With r2SCAN+rVV10, we obtain for Cu2ZnTcO6 (P1) an E_form of -1.21 eV per atom.

Calculations on AlAs2B (No. 160) (external pressure of 20 GPa) with PBE+D3(BJ) yield a computed band-gap energy of 0.00 eV.

Calculations on cubic BiLi3 (No. 225) with PBE+D3 yield a cell volume per atom of 18.1 A^3/atom.

With r2SCAN+rVV10, we obtain for Ag2BaSe2 (No. 141) an ε(0) of 13.7.

With optB86b-vdW, we obtain for Cl3GaPb (No. 161) a cell volume per atom of 27.9 A^3/atom.

With PET-OMat-S+D3(BJ) (machine-learned potential), we obtain for a 2D form of Br4CaCd (No. 10) (1-layer slab) a cleaving energy of 0.19 J/m^2.

Calculations on Br2CrF2 (No. 65) with r2SCAN+rVV10 yield a density of 4.25 g/cm3, an energy above the convex hull of competing phases of 115 meV per atom and an E_coh of 3.54 eV per atom.

With DFT-PBE, we obtain for MgO (Fm-3m) (-1.6% uniaxial strain along [001]) a me* of 0.35 m₀.

With optB86b-vdW, we obtain for cotunnite-type PbBr2 (Pnma) a cell volume per atom of 30.4 A^3/atom. In the lab, it shows a volume of 30.32 Å³/atom (diffraction).

With DFT-PBEsol, we obtain for MoN2V (No. 44) a Voigt-Reuss-Hill Poisson ratio ν_VRH of 0.230, a polycrystalline longitudinal elastic wave velocity vl of 9.380 km/s, a speed of sound (shear waves, polycrystal) of 5.557 km/s and a Debye temperature from elastic constants of 876.3 K.

With PET-MAD-S 1.6 (machine-learned potential), we obtain for fcc Sn a cell volume per atom of 27.2 A^3/atom. Measurements on Sn (I41/amd) find a volume of 27.06 Å³/atom (298 K, diffraction).

Calculations on CsKTlGa2 (I4/mmm) with DFT-r2SCAN yield a density of 5.14 g/cm3 and an E_coh of 2.05 eV per atom.

With DFT-PBEsol, we obtain for marcasite-type As2Ru a longest center-to-vertex distance in the Ru coordination polyhedron of 2.469 Å.

Calculations on CdLa2O6Sn (No. 146) with DFT-r2SCAN yield a density of 6.97 g/cm3 and an E_coh of 5.60 eV per atom.

With r2SCAN+U, we obtain for Cr3F12Na4 (No. 86) a density of 3.30 g/cm3 and an energy above the convex hull of competing phases of 53 meV per atom.

With DFT-r2SCAN, we obtain for chalcopyrite CuInSe2 (I-42d) an E_form of -0.56 eV per atom. Experimentally, CuInSe2 (I-42d) has a formation enthalpy of -200 kJ/mol.

With DFT-HSE06, we obtain for Ag2BaO2 (No. 141) a magnetization M of 0.00 μB/atom.

With DFT-r2SCAN, we obtain for NbSnTa (No. 139) a density of 10.92 g/cm3, an energy above the convex hull of competing phases of 94 meV per atom, an E_coh of 5.89 eV per atom and an electronic DOS g(EF) of 0.49 per eV per atom.

Calculations on LuSe3 (Cmcm) with DFT-PBE yield an E_form of -1.10 eV per atom.

Calculations on LiBH4 (I-4) with DFT-HSE06 yield a computed smallest direct band-gap energy Eg,dir of 8.37 eV.

With DFT-HSE06, we obtain for Cs4F6Sn (No. 8) a computed band-gap energy of 4.57 eV.

Calculations on AlCuP4Sn2 (No. 121) with r2SCAN+rVV10 yield a magnetization M of 0.00 μB/atom.

Calculations on B4MoV (No. 11) with DFT-r2SCAN yield a cell volume per atom of 8.7 A^3/atom.

Calculations on Au2KZn3 (No. 191) with DFT-r2SCAN yield a magnetization M of 0.00 μB/atom.

Calculations on LiMgPdSn-type AlCoFeTi with DFT-r2SCAN yield a G-modulus of 149 GPa and a modulus of elasticity of 361 GPa.

With AM05, we obtain for Pt2Ga3 (P-3m1) (on the lattice of Ni2Ga3) a DOS within ~0.2 eV of EF of 0.170 states/eV per atom.

With DFT-r2SCAN, we obtain for hcp Zn (No. 194) (uniaxial strain ε = +1.2% along [11-20]) (remark: doubtful: the k-mesh, or the interpolation on it, may be too coarse) a strain-induced change in total energy of 1.086 meV per atom and a longitudinal stress in uniaxial tension (+) or compression (−) of 2.160 GPa.

With DFT-r2SCAN, we obtain for Ba3SiSn3Sr (No. 44) a density of 5.00 g/cm3, an energy above the convex hull of competing phases of 35 meV per atom, an E_coh of 3.53 eV per atom and an electronic DOS g(EF) of 0.25 per eV per atom.

Calculations on Cu2GaBS4 (Pmn21) with r2SCAN, on the structure from r2SCAN, of the electrons alone, at long wavelengths yield a r2SCAN refractive index of 2.714 and a r²SCAN-calculated refractive index anisotropy Δn of 0.122.

With DFT-PBE, we obtain for Al2N3Sc (No. 119) (constrained to the GaAl2N3 lattice) a hole effective mass (harmonic mean over directions) of 1.702 m₀.

With DFT-r2SCAN, we obtain for Ir2ZnGe3 (Pn-3m) a density of 10.91 g/cm3, an energy above the convex hull of competing phases of 88 meV per atom, an E_coh of 4.76 eV per atom and an electronic DOS g(EF) of 0.45 per eV per atom.

With DFT-r2SCAN, we obtain for K3Cu3Sb2 (R-3m) an E_form of -0.30 eV per atom.